First-principles data

## monoclinic cesium strontium protactinium selenide (Cs3Sr2PaSe6) (C2/m)
r²SCAN+rVV10 results
formation energy: -1.9 eV per atom

## orthorhombic molybdenum nickel arsenide (MoNiAs) (Pnma)
DFT (r2SCAN) results
states at the Fermi level: 0.50 per eV per atom

## tetragonal Ga2ZnGeN4 (I-42m)
hybrid DFT (HSE06) results
computed least direct gap: 2.99 eV
computed band gap with spin-orbit coupling: 2.99 eV
experimental value: Ga2ZnGeN4 (alloy, P63mc): band gap = 3.02 eV

## orthorhombic cesium yttrium zinc telluride (CsYZnTe3) (Cmcm)
DFT (r2SCAN) results
density: 5.02 g/cm³
energy above competing phases: -22 meV/atom
cohesive energy: 3.50 eV/atom
experimental value: density = 5.229 g/cm³ (orthorhombic, 153 K, calculated from X-ray cell)